monoclinic Na3YCl6 (space group P21/c); r²SCAN; formation energy per atom -2.31 eV atom⁻¹
Bi3La2Sr2 (space group I2_13); r2SCAN+rVV10; formation energy per atom -1.15 eV atom⁻¹
CuP4Ru6 (space group P-6m2); r²SCAN; formation energy per atom -0.43 eV atom⁻¹
Pb6SSe4Te (space group P3m1), (0001) plane strained biaxially by -1.2%; HSE06; lattice parameter along the a axis 4.325 angstrom; lattice parameter c 21.72 angstrom; volumetric mass density 8.112 g/cm^3; average nearest-neighbor distance ⟨dNN⟩ 3.063 angstrom; shortest center-to-vertex distance in the S coordination polyhedron 2.999 angstrom; largest S–ligand distance in the first coordination shell 3.008 angstrom
BaZn2As2 (space group P-3m1), -1% biaxial strain in the (0001) plane; PET-OMAD-S (machine-learned potential); volume per atom 23.2 Å^3/atom; vs measured: unstrained BaZn2As2 (Pnma): volume 23.19 Å³/atom (diffraction)
La2MgY (space group I-4m2); PBEsol; frequency of the lowest Γ-point optical mode (negative values denote imaginary frequencies) 46.78 1/cm
Mg4N12P6Te (space group I-43m), at T = 600 K; r²SCAN; median vg of heat-carrying phonons 4.0 km/s
C3SiTaTi (space group P3m1); HSE06; theoretical band-gap energy 0.00 eV